Computed values

| crystal | space group | theory | result | measured |
|---|---|---|---|---|
| Zn3NiZr2 | P63/mmc | r2SCAN | magnetic polarization J 0.24 T; spin polarization at EF 28 % | - |
| ordered Ba0.2Ca0.8 | Immm | r2SCAN | magnetic polarization J 0.013 T; spin polarization at EF 40 % | - |
| GaFe8Zr3 | P3m1 | r2SCAN | magnetic polarization J 1.03 T; spin polarization at EF -26 % | - |
| Ce2Ir5B2 | R-3m | r2SCAN | magnetic polarization J 0.074 T; spin polarization at EF 8 % | - |
| Pd | R-3m | r2SCAN | magnetic polarization J 0.33 T; spin polarization at EF -81 % | - |
| GdNi2B2C | I4/mmm | r2SCAN | magnetic polarization J 1.30 T; spin polarization at EF 4 % | saturation moment per atom 1.2 μB (single crystal, in a saturating field, 1.5 K, extraction magnetometry) |
| USrS3 | Pnma | r2SCAN | magnetic polarization J 0.19 T | - |
| RhBaSbF | P4/nmm | r2SCAN | magnetic polarization J 0.040 T; spin polarization at EF 10 % | - |
| CrMnNi14 | P4/mmm | r2SCAN | magnetic polarization J 1.08 T; spin polarization at EF -45 % | - |
| CrSbS3 | Pnma | r2SCAN+rVV10 | magnetic polarization J 0.34 T | - |
| VTh3N6 | Cmc21 | r2SCAN | magnetic polarization J 0.074 T; spin polarization at EF -83 % | - |
| Au5Hf3 | P4/mmm | r2SCAN | magnetic polarization J 0.025 T; spin polarization at EF -10 % | - |
| PaIn2PbBr8 | P2/m | r2SCAN+rVV10 | magnetic polarization J 0.026 T | - |
| LuYCr2O8 | F222 | r2SCAN+U | magnetic polarization J 0.15 T | - |
| ScHfCo10 | Pmmm | r2SCAN | magnetic polarization J 1.16 T; spin polarization at EF -54 % | - |
| GdRbFr2F6 | Fm-3m | r2SCAN | magnetic polarization J 0.35 T | - |
| BiMnSn2Se5 | Cmc21 | r2SCAN+rVV10 | magnetic polarization J 0.20 T; spin polarization at EF 81 % | - |
| CdK6F12 | R-3 | r2SCAN | magnetic polarization J 0.13 T; spin polarization at EF -100 % | - |
| GaFe4Hf | F-43m | r2SCAN | magnetic polarization J 1.14 T; spin polarization at EF -39 % | - |
| Cu2AgGeF8 | P-1 | r2SCAN+U | magnetic polarization J 0.074 T; spin polarization at EF -100 % | - |
| Co2YbSi2 | I4/mmm | r2SCAN | magnetic polarization J 0.055 T; spin polarization at EF -52 % | saturation moment per atom 0.136 μB (in a saturating field, along c, 0.05 K, Faraday magnetometry) |
| Ni8MnZr3 | R3m | r2SCAN | magnetic polarization J 0.37 T; spin polarization at EF 5 % | - |
| UBa2Rb3O6 | C2/m | r2SCAN+U | magnetic polarization J 0.047 T | - |
| NpTlCs2Br6 | Pmmn | r2SCAN+U | magnetic polarization J 0.10 T | - |